C14H12Cl2N2O2Os (space group C2/c, No. 15) was studied in r²SCAN+rVV10, where its E_hull equals 202 meV per atom, its cohesive energy per atom equals 5.17 eV atom⁻¹, its mass density equals 2.28 g/cm³ and its SOC-corrected formation energy equals -0.247 eV atom⁻¹. Within HSE06+D3(BJ), Zr2I5Cl (space group Amm2, No. 38) (remark: doubtful) is found to have a computed max. energy gap near E_F of 0.773 eV. Within r²SCAN, Cr4TiZr (space group F-43m, No. 216) is found to have an imaginary dielectric function ε_2 (interband only) at 0.5 eV of 53, an imaginary dielectric function ε_2 (interband only) at 0.75 eV of 57, an imaginary dielectric function ε_2 (interband only) at 1 eV of 50, an imaginary dielectric function ε_2 (interband only) at 1.25 eV of 49, an imaginary dielectric function ε_2 (interband only) at 1.5 eV of 39 and an imaginary dielectric function ε_2 (interband only) at 2 eV of 32. In3NiMg2 (space group Cmcm, No. 63) was studied in r²SCAN, where its PDOS(E_F) of nickel 3d orbitals per eV per atom of Ni equals 0.30, its PDOS(E_F) of indium 5s orbitals per eV per atom of In equals 0.044 and its PDOS(E_F) of indium 5p orbitals per eV per atom of In equals 0.25. CuDyBaTe3 (space group Cmcm, No. 63) was studied in r²SCAN+rVV10, where its absolute value of eQV_zz/h at the copper nucleus equals 3.01 MHz and its highest ν_NQR(Cu) equals 1.72 MHz. Within r²SCAN, D022 Ni3Mo is found to have a bulk modulus B_0 of 255 GPa. Within r²SCAN+rVV10, SnZnBaS4 (space group Fdd2, No. 43) is found to have a n(Ba 5p) per atom summed over filled states of 6.0, a Ba 5p-band center vs. VBM (occupied states) of -11.57 eV, a n(Zn 3d) per atom summed over filled states of 10, a Zn 3d-band center vs. VBM (occupied states) of -5.66 eV, a n(Sn 5s) per atom summed over filled states of 1.2 and a Sn 5s-band center vs. VBM (occupied states) of -8.00 eV. Within r²SCAN, PO2F (space group P212121) is found to have a n_a of 1.549, a n (E ∥ b) of 1.472 and a n (E ∥ c) of 1.544. Within HSE06, CoIrSrSi2 (space group I-4m2, No. 119) is found to have a c33 of 91.29 GPa, a c44 of 89.46 GPa, a polycrystalline Poisson's ratio ν (Hill average) of 0.167, a polycrystalline P-wave velocity of 5.134 km s⁻¹, a polycrystalline transverse sound velocity of 3.246 km s⁻¹ and a Θ_D (elastic) of 413.0 K. Within r²SCAN, Pa4CmO10 (space group R-3m) is found to have a formation enthalpy of -3.85 eV atom⁻¹. As measured, KBH4 (P42/nmc) has a = 4.7, c = 6.598 Å (10 K, X-ray powder diffraction). Within r²SCAN+D4, tetragonal potassium tetrahydroborate is found to have a lattice parameter a of 4.649 Å and a unit-cell edge length c of 6.518 Å. Interstitial Co in Y2ScN3 (space group P-3m1) was studied in the study of a defect (r²SCAN, against HSE06's band edges), where its defect formation enthalpy at mid-gap E_F under the growth conditions most favourable to the defect equals 2.81 eV and its midgap interstitial formation energy E_form relative to the elemental phase equals 2.81 eV.